P63/mmc Ti(10-10) on Pna21 BeSiN2(100); r2SCAN+rVV10 (remark: this method failed a lab check: work of separation); interface separation energy 4.07 J/m^2
MnRhPtSn (F-43m); PBEsol; lowest zone-centre optic mode frequency (negative when imaginary) 82.78 cm^-1
Sc$_{2}$OSe$_{2}$ (C2/m, No. 12), at a temperature of 600 K; r2SCAN; median group velocity of heat-carrying phonons along the direction of highest thermal conductivity 2.3 km/s; median lifetime of phonons carrying heat along the best-conducting direction 3.2 ps
Sr$_{2}$AgSi$_{3}$ (Fmmm, No. 69); r2SCAN; mean imaginary dielectric constant ε₂ due to interband transitions at wavelengths of 800 to 2500 nm 13
Zr$_{3}$NiIr$_{2}$Zn$_{2}$In (Amm2, No. 38); r2SCAN; magnitude of C$_{Q}$(Zn) 4.63 MHz; highest ν$_{NQR}$(Zn) 1.27 MHz; V$_{zz}$(In) 5.97 ×10²¹ V/m²; (V$_{xx}$ − V$_{yy}$)/V$_{zz}$ at the In site 0.46; magnitude of C$_{Q}$(In) 111 MHz; highest ν$_{NQR}$(In) 18.2 MHz
C$_{6}$H$_{12}$PN$_{3}$ (R3m, No. 160); r2SCAN+rVV10; shortest C–H bond length 1.09 angstrom; shortest C–N bond length 1.46 angstrom; shortest C–P bond length 1.88 angstrom
hexagonal potassium hexafluorogermanate (P6$_{3}$mc, No. 186); r2SCAN; m$_{e}$* (DOS) 0.66 mₑ; CB effective density of states at room temperature 1.3e+19 per cm³; energy separation to the next conduction band 0.95 eV; effective mass of a hole (m*$_{h}$) 16 mₑ; effective hole mass for density of states calculations 22 mₑ; N$_{v}$ at room temperature 2.6e+21 per cm³
SnSe(010) [Cmcm] with a tetragonal BaHI(001) overlayer; r2SCAN+rVV10; interface separation energy 0.25 J/m^2; shortest interfacial contact distance 3.49 angstrom; interface dipole -0.08 eV
IrPtCu$_{2}$ (R-3m, No. 166); r2SCAN; unscreened Drude plasma frequency ħω_p 6.29 eV; lowest principal unscreened plasma frequency 3.93 eV; position of the lowest plasmon resonance 16.16 eV; −Re(ε)/Im(ε) at a wavelength of 633 nm 0.65; fraction of incident sunlight absorbed by an opaque specimen 28 %; luminous transmittance of a 10 nm thick film 22 %
In$_{4}$GaN$_{4}$Sb (R3m, No. 160), cell parameters taken from In$_{4}$AlN$_{4}$Sb; optB88-vdW; mean density of states in a window of roughly ±0.2 eV centred on E$_{F}$ 0.141 states/eV per atom
stannite Cu$_{2}$HgGeS$_{4}$, +1% (110) biaxial strain; PET-OMAD-S (machine-learned potential); lowest zone-centre optic mode frequency (negative when imaginary) 43.57 cm^-1
cubic FeCo(110) with a cubic ScAs(100) overlayer; r2SCAN+rVV10; interface separation energy 2.48 J/m^2; shortest interfacial contact distance 2.39 angstrom; ΔΦ (ScAs relative to FeCo) -0.687 eV
Tl$_{3}$NpSb$_{2}$Se$_{6}$ (C2/m, No. 12); r2SCAN+rVV10; net spin moment 0.00 μ_B/atom
LaCo$_{2}$Ga$_{2}$ (I4/mmm, No. 139); r2SCAN; elastic constant C$_{11}$ 157 GPa; elastic constant C$_{12}$ 35.3 GPa; elastic constant C$_{13}$ 58.8 GPa; elastic constant C$_{33}$ 118 GPa; elastic constant C$_{44}$ 39.7 GPa; elastic constant C$_{66}$ 48.3 GPa
chalcopyrite BeSiAs$_{2}$ (I-42d, No. 122), holes in the valence band; r2SCAN with spin–orbit coupling; S at carrier concentration 1e+18 cm⁻³ and T = 300 K 447 μV K⁻¹; S at carrier concentration 1e+19 cm⁻³ and T = 300 K 256 μV K⁻¹; S at carrier concentration 1e+20 cm⁻³ and T = 300 K 110 μV K⁻¹; S at carrier concentration 1e+21 cm⁻³ and T = 300 K 39 μV K⁻¹
magnesium orthovanadate (Cmce, No. 64), conduction-band electrons; r2SCAN with spin–orbit coupling (remark: The electrons are so heavy that they may hop rather than move in bands, which the calculation assumes); peak thermoelectric power factor per relaxation time at 600 K 11 ×10¹⁰ W/(m K² s)
CuZn$_{2}$GaSe$_{4}$ (R3m, No. 160); r2SCAN; real part of the relative permittivity at 633 nm 5.6; ε″(633 nm) 1.9
In3Al2GaSb6 (P31m), -0.75% biaxial strain in the (0001) plane; PBE0-1/3; volume 31.3 Å³/atom
hexagonal lithium iodate; HSE06, corrected for spin-orbit coupling; formation energy per atom -0.86 eV per atom; vs measured: formation enthalpy = -122.35 kcal/mol (298 K)
In$_{2}$Ga$_{3}$O$_{7}$ (P6$_{3}$/mmc, No. 194); r2SCAN; net spin moment 0.00 μ_B/atom
Sc$_{2}$Ni$_{2}$Ga (C2/c, No. 15); r2SCAN; per-atom electron population of the occupied Sc(3d) states 1.8; scandium 3d band centre (filled states only, Fermi level at zero) -2.04 eV; per-atom electron population of the occupied Ni(3d) states 8.9; nickel 3d band centre (filled states only, Fermi level at zero) -2.19 eV; per-atom electron population of the occupied Ga(4s) states 1.3; gallium 4s band centre (filled states only, Fermi level at zero) -7.10 eV
BaSrTe2 (R-3m), neutral Ba interstitial, 28-atom cell, from the pure elements; PET-OMat-S (machine-learned potential); formation energy 2.62 eV
wolframite-type indium vanadate, +1.5% (001) biaxial strain; r2SCAN; volume 11.2 Å³/atom; vs measured: unstrained InVO4 (Cmcm): volume = 13.53 Å³/atom (diffraction)
C5H5BBrNO2 (P21/c); r2SCAN+rVV10; ΔE$_{hull}$ 316 meV per atom; E$_{coh}$ per atom 5.03 eV per atom; D$_{calc}$ 2.03 g cm⁻³